Simulation summary

At the GGA-PBE level, ScCrFeB$_6$ [Pmma] shows a mass density of 4.85 g cm⁻³, an energy relative to the most stable decomposition products of 11 meV per atom, an E$_{coh}$ per atom of 6.21 eV atom⁻¹ and a N(E$_F$) of 0.39 per eV per atom. According to PBEsol+DMFT at 600 K with a fixed double counting, paramagnetic, AuV$_3$N [Pm$\bar{3}$m] (double counting: fixed, kelvin: 600) has a charge gap of the paramagnetic DMFT solution of 0.0 eV, a m*/m$_{band}$ (DMFT) of 1.6, a Sommerfeld parameter γ per f.u. in dynamical mean-field theory (DMFT) of 27.8 mJ/(mol K²), a maximum single-axis long-lived local moment of the paramagnetic phase from DMFT of 0.6 μB and a maximum DMFT instantaneous local moment √⟨m_z²⟩ of 1.97 μB. At the r²SCAN+D4 level, COS [R3m] shows a mass density of 1.58 g cm⁻³ and an energy relative to the most stable decomposition products of 158 meV per atom. At the r²SCAN+U level, Cs$_6$FeMo$_2$O$_{10}$ [P-1] shows a computed E$_{gap}$ of 2.1 eV. At the PBEsol, for the best-conducting or the mean polarisation level, Li$_3$BaHg$_2$ [P6/mmm] (wavelength: 555, thickness: 10) shows a lowest plasmon energy for the most conductive or the average polarisation of 4.14 eV. At the GW (G0W0 from PBE) level, Ca3NSb [Pm-3m] shows a computed E$_{gap}$ of 1.2 eV. According to r²SCAN, CuCo2O4 [I41/amd] has a largest local moment of 0.52 μB and a saturation magnetisation μ_0M_s of 0.00 T. At the r²SCAN+rVV10 level, CaPt$_2$O$_4$ [P4$_2$/mmc] (remark: the magnetic order is undecided) shows a largest local moment of 0.10 μB, a saturation magnetisation μ_0M_s of 0.07 T, a spin polarization ratio at the Fermi energy (absolute value) of 25 % and an energy gain of the FM state over the most stable alternative spin configuration of 1 meV per magnetic atom. According to r²SCAN, GdIr$_4$B$_5$ [P-4] has a ΔE$_f$ of -0.4 eV atom⁻¹. When LuHg (Pm-3m) is measured, the volume is 23.46 Å³/atom (diffraction). According to SCAN, CsCl-type LuHg [Pm-3m] has an average volume per atom of 23 Å^3/atom. At the GGA-PBEsol level, ordered Ga$_{0.25}$Sc$_{0.25}$In$_{0.5}$N [R3m] shows a computed lowest direct bandgap of 1.294 eV. According to GGA-PBEsol, Na4H3Cl [Pm-3m] has a relative permittivity ε$_r$ (electronic contribution, averaged over directions) of 3.019, a static refractive index n(0) averaged over directions of 1.738 and a refractive index difference n$_e$ − n$_o$ of 0.000. According to GGA-PBE, Ta$_3$Os [Fm-3m] (NSP calculation) has a mass density of 17.96 g cm⁻³, an E$_{coh}$ per atom of 8.47 eV atom⁻¹ and a N(E$_F$) of 0.44 per eV per atom. According to HSE, KCu3Se2 [P-3m1] has a computed lowest direct bandgap of 2.45 eV. According to r²SCAN, WIrGe$_2$ [Fm-3m] has a θ$_D$^el of 276.4 K. According to r²SCAN, CaAcSi$_2$ [Pmmn] has a mass density of 5.08 g cm⁻³, an energy relative to the most stable decomposition products of 52 meV per atom, an E$_{coh}$ per atom of 4.35 eV atom⁻¹ and a N(E$_F$) of 0.52 per eV per atom. According to r²SCAN+rVV10, KPb$_2$Cl$_5$ [I4/mcm] has a ΔE$_f$ of -1.7 eV atom⁻¹. According to r²SCAN+rVV10, double perovskite Ba$_2$ScNbO$_6$ has a mass density of 6.10 g cm⁻³, an energy relative to the most stable decomposition products of -93 meV per atom and an E$_{coh}$ per atom of 6.75 eV atom⁻¹. According to HSE, NbInCs$_2$Se$_4$ [C2] has a computed lowest direct bandgap of 1.98 eV. At the GGA-PBEsol level, Si$_2$N$_2$O [Cmc2$_1$] (under uniaxial strain of +1% in the [010] direction) shows a maximum first-shell Si–neighbour separation r$_{max}$ of 1.738 Å and a strain averaged over the two transverse directions of -0.162 %. According to r²SCAN, Cu4Mn7O16 [C2/m] has a mass density of 5.38 g cm⁻³, an energy relative to the most stable decomposition products of 33 meV per atom and an E$_{coh}$ per atom of 4.75 eV atom⁻¹. According to r²SCAN+U, La$_2$Mn$_6$O$_9$ [R-3] has a largest local moment of 4.24 μB, a saturation magnetisation μ_0M_s of 0.00 T and an energy gain of the FM state over the most stable alternative spin configuration of -35 meV per magnetic atom. At the PBE+D3(BJ) level, rutile GeO$_2$ [P4$_2$/mnm] (+0.5% isotropic strain within the (001) plane) shows an energy relative to the unstrained structure of 0.484 meV per atom and an average in-plane normal stress (+ tensile, − compressive) of 1.574 GPa. According to LDA, Li2ZrN2 [P-3m1] (+1.6% biaxial strain in the (0001) plane, other dimensions held) has an orientationally averaged effective hole mass (harmonic average) of 0.491 m0, an energy relative to the unstrained structure of 6.308 meV per atom and an average in-plane normal stress (+ tensile, − compressive) of 6.885 GPa. According to rSCAN, zinc-blende AlSb (under uniaxial strain of +1.5% in the [110] direction) has an energy relative to the unstrained structure of 1.711 meV per atom and a longitudinal stress in uniaxial tension (+) or compression (−) of 1.236 GPa. According to r²SCAN+U, SrCo$_3$O$_6$ [C2/m] has a mass density of 5.03 g cm⁻³ and an energy relative to the most stable decomposition products of -22 meV per atom. Measurements on BP (phase not stated) find a formation enthalpy of -27.6 kcal/mol (298 K, crystalline, fluorine bomb calorimetry). According to SevenNet-l3i5 (machine-learned potential), BP [Fm-3m] has a ΔE$_f$ of 0.8 eV atom⁻¹. At the GGA-PBE level, half-Heusler MgPdSb [F-43m] shows a net spin moment of 0.0 Bohr magnetons per atom. At the PBEsol+DMFT at 600 K, paramagnetic level, NaNiO$_2$ [P2$_1$/c] (double counting: following, kelvin: 600) shows an E$_g$ (DMFT, paramagnetic) of 0.0 eV, a maximum single-axis long-lived local moment of the paramagnetic phase from DMFT of 1.0 μB and a maximum DMFT instantaneous local moment √⟨m_z²⟩ of 1.38 μB. As measured, BN (F-43m) has a band gap of 6.4 eV (zincblende, 300 K, indirect). According to HSE06@PBE, c-BN has a computed E$_{gap}$ of 5.9 eV. According to HSE, Li5TaS4Cl2 [Amm2] has a net spin moment of 0.0 Bohr magnetons per atom. Measurements on ZrN (Fm-3m) find a plasma energy of 7.35 eV (film, 295 K, Drude-Lorentz fit to published optical spectra), a plasma energy of 8.08 eV (film, Drude-Lorentz fit to a published dielectric function) and a plasma energy of 8.07 eV (at room temperature, by spectroscopic ellipsometry, on an epitaxial film). At the GGA-PBEsol level, rock-salt ZrN [Fm-3m] (+1.2% isotropic strain within the (001) plane) shows a DOS within ~0.2 eV of E$_F$ of 0.330 states/eV per atom, an average band velocity magnitude at E$_F$ of 10.20 10⁵ m/s, a Drude ħω_p (rms average over x, y and z) of 8.759 eV, a Drude plasma frequency for light polarized in the basal plane of 8.700 eV, a ħω_p,c of 8.875 eV and a mean ρ$_0$ × λ over crystal directions of 6.721 10⁻¹⁶ Ω m².